Simulation summary

| Crystal | Symmetry | Case | Functional | Remark | Result | lab value |
|---|---|---|---|---|---|---|
| Sc₆Pd₂S | P2₁/c | - | r²SCAN | - | main component V_zz of the EFG tensor at S -0.80 ×10²¹ V/m²; S quadrupolar asymmetry parameter η_Q 0.29; size of the S NMR quadrupolar coupling C_Q 1.34 MHz; highest NQR transition frequency for S 0.680 MHz | - |
| rutile MgF₂ | P4₂/mnm | - | optB88-vdW | - | cell volume per atom 11 A^3/atom | volume = 10.87 Å³/atom (diffraction) |
| SrGeP₂O₈ | C2/m | +1.2% biaxial strain parallel to (001) | HSE06+BSE | - | electron–hole binding energy of the lowest direct excitonic state 1.268 eV; optical reflectivity at a wavelength of 589 nm 7.468 %; RI at 589 nm 1.752 | - |
| Ir3B2 | Fdd2 | - | r²SCAN | - | shear modulus 87.2 GPa; Young's modulus (Y) 238 GPa; negative ratio of transverse to axial strain 0.37; D_calc 16.7 g/cc; bulk modulus of elasticity 294 GPa; universal anisotropic index 2.3 | - |
| MgPbSSe | P2/m | - | r²SCAN | - | bulk modulus K 63 GPa | - |
| Pd₆Zn₅In | Cmmm | - | r²SCAN | - | perceptual lightness L* 79; CIELAB red-green coordinate a* 3; CIE b* 10; C* 11 | - |
| NiRuRh4 | Pmmm | - | r²SCAN + SOC | - | μ_orb of Ni (spins ∥ b) 0.060 μB; orbital moment of Ni for c-axis magnetisation 0.054 μB | - |
| gamma-CaSO₄ | P6₄22 | - | r²SCAN | signs depend on the cell's orientation | piezoelectric constant d14 0.9 pC/N | - |
| SrCaF4 | I41/amd | at 300 K | r²SCAN | - | median mean free path Λ of thermal energy carriers 19 nm; κ-weighted median phonon speed 2.9 km/s; median lifetime of the phonons responsible for heat conduction 5.5 ps | - |
| Ba₂LaUO₆ | I4/m | - | r²SCAN+U | - | size of the spin moment per uranium atom with spin-orbit interaction included 0.84 μB | - |
| antifluorite Li₂O | - | [110] axis strained uniaxially by +1.6% | PBEsol+D3 | - | calculated E_g^dir 5.339 eV | - |
| glassy Ta₂₀.₁Ga₁₁.₈O₆₈.₁ | - | - | r²SCAN+rVV10 | a learned potential made the glass; this method failed its lab check; its conductivities tend to be low | thermal conductivity at 600 K from Allen-Feldman theory 0.754 W/(m K) | - |
| Cmcm ScSi(001) deposited on Fm3̄m Al(100), lattice match 3 | - | - | r²SCAN+rVV10 | - | work of separation W_sep 1.93 J/m²; minimum distance across the interface d_min 2.43 Å; contact potential difference -0.525 eV | - |
| Ti₆Co₅Cu | Immm | point defect Zn(Co) (site 2 of 3), substitution level 1/10 | r²SCAN | - | density of electronic states g(E) within roughly 0.4 eV on either side of the Fermi level 0.735 states/eV per atom; electron spin polarization in an energy window around E_F 41.26 %; net magnetic moment of the simulation cell (spin only) 6.546 μB; max. atomic spin moment m_s 1.497 μB | - |
| Ag₃Ni₂PtO₆ | C2/m | - | r²SCAN+U | - | cell volume per atom 12 A^3/atom | - |
| FrScTe₂ | P6₃/mmc | - | SCAN | - | ΔE_f -1.4 eV atom⁻¹ | - |
| Zn₃NF₃ | Pm3̄m | - | HSE | - | calculated bandgap energy 3.0 eV | - |
| Sc₄Ir₇Ge₆ | Im3̄m | - | r²SCAN | - | shear modulus 112 GPa; Young's modulus (Y) 282 GPa; negative ratio of transverse to axial strain 0.26; D_calc 12 g/cc; bulk modulus of elasticity 193 GPa; universal anisotropic index 0.00 | - |
| MgNbRu₂ | P4/mmm | Mössbauer hyperfine parameters of 99Ru | r²SCAN | - | ruthenium isomer shift referenced to metallic ruthenium -0.17 mm/s; eQV_zz(Ru) -0.44 mm/s; main component V_zz of the EFG tensor at Ru -5.65 ×10²¹ V/m²; Ru quadrupolar asymmetry parameter η_Q 0.01 | - |
| FePd₃Au₂ | Cmmm | - | r²SCAN | - | 44 component of the elastic stiffness tensor in Voigt notation 76.5 GPa; 55 component of the elastic stiffness tensor in Voigt notation 80.1 GPa; 66 component of the elastic stiffness tensor in Voigt notation 35.5 GPa | - |
| VBeSi₄ | I4/mcm | - | r²SCAN | - | shear modulus 40 GPa; Young's modulus (Y) 107 GPa | - |
| AgZn3Al3 | P63/m | - | r²SCAN | - | volume-normalised absorption cross-section of a small spherical particle in water over 400–700 nm 4.3 μm²/μm³; volume-normalised absorption cross-section of a small spherical particle in water over 700–1350 nm 1.1 μm²/μm³ | - |
| LiCu₂O₃ | Pmmn | - | r²SCAN | - | calculated bandgap energy 0.0 eV | - |
| CsFe2P2 | I4/mmm | on the lattice of CsFe2As2 | PBEsol+DMFT | - | largest long-lived d-shell local moment in the paramagnetic state 0.458 μB; highest instantaneous on-site magnetic moment of the d electrons 1.758 μB; quasi-particle mass in units of the bare band mass 1.533 | - |
| Fe₃CoB₄ | Pmm2 | - | r²SCAN | - | ΔE_f -0.3 eV atom⁻¹ | - |
| TlInS₂-III | - | - | r²SCAN | - | ΔE_f -0.7 eV atom⁻¹ | - |
| Ti₃C₂N | P3̄m1 | [11̄00] axis strained uniaxially by +1.6% | GFN1-xTB (tight binding) | - | lowest optical-branch frequency at the BZ center (negative for an imaginary mode) 140.9 cm^-1 | - |
| MgCu₂ | Fd3̄m | - | r²SCAN | - | g(E_F) 0.39 per eV per atom | - |
| MnPd₉Bi₂ | P4/mmm | - | r²SCAN | - | DOS(E_F) (with SOC) 0.26 per eV per atom | - |
| NaSbSe2 | R-3m | - | r²SCAN | - | cell volume per atom 26 A^3/atom | - |
| Ba3Nb4O12 | Im-3m | - | r²SCAN | - | plasma energy ħω_p 3.6 eV; root-mean-square Fermi velocity 0.59 ×10⁶ m/s; electron–phonon coupling-weighted log-average phonon energy ħω_log 39 meV; Allen–Dynes root-mean-square phonon frequency ω_2 47 meV; λ⟨(ħω)²⟩ 490 meV²; energy below which phonons contribute 50% of the EPC constant λ 43 meV | - |
| Ti₃Nb₃GeSi₂ | P6̄2m | (101̄0)-oriented surface, film 17.7 angstroms in thickness | rev-vdW-DF2 | - | E_vac − E_F 4.3 eV | - |